First-principles data

Ba(N3)F (P4/nmm) by DFT-r2SCAN → average volume per atom 16.6 Å^3/atom
RaCeO3 (Imma) by DFT-r2SCAN → average volume per atom 17.8 Å^3/atom
AgRb3O (P63/mmc) by DFT-HSE06 → average volume per atom 39.8 Å^3/atom
antimony sesquioxide (Pnma) by DFT-PBE → average volume per atom 15.7 Å^3/atom [experiment: Sb2O3 (Fd-3m): volume 17.17 Å³/atom (diffraction)]
hcp zinc metal, +2.4% uniaxial strain along [11-20] by rev-vdW-DF2 → average volume per atom 15.0 Å^3/atom [experiment: unstrained Zn (P63/mmc): volume 15.21 Å³/atom (diffraction)]
TiAgAl2 (P3m1) by optB88-vdW → average volume per atom 16.8 Å^3/atom
Mo2MgO4 (Fd-3m) by r2SCAN+U → average volume per atom 12.1 Å^3/atom
zinc-blende CdTe (F-43m), -0.5% biaxial strain in the (110) plane by PET-OMAD-S (machine-learned potential) → average volume per atom 34.1 Å^3/atom [experiment: unstrained CdTe (F-43m): volume 34.01 Å³/atom (diffraction)]
cubic WLiO3 (Pm-3m) by DFT-r2SCAN → average volume per atom 11.5 Å^3/atom
BeBF5 (I212121) by r2SCAN+rVV10 → average volume per atom 12.9 Å^3/atom
wurtzite cadmium monosulfide (P63mc) by DFT (LDA) → average volume per atom 24.0 Å^3/atom [experiment: volume 25.12 Å³/atom (diffraction)]
Rh (Fm-3m), at 10 GPa by GFN1-xTB (tight binding) → average volume per atom 13.6 Å^3/atom [experiment: Rh (Fm-3m) at ambient pressure: volume 13.75 Å³/atom (diffraction)]
Sc2Gd2Ba3O9 (R32) by DFT-r2SCAN → average volume per atom 15.8 Å^3/atom
Li2CaSi (Pmmn) by DFT-r2SCAN → average volume per atom 20.8 Å^3/atom
fluorite-type LaH2 (Fm-3m) by DFT-r2SCAN → average volume per atom 15.2 Å^3/atom [experiment: volume 15.09 Å³/atom (diffraction)]
boron subphosphide (R-3m), +1.2% biaxial strain in the (0001) plane by DFT-r2SCAN → average volume per atom 8.9 Å^3/atom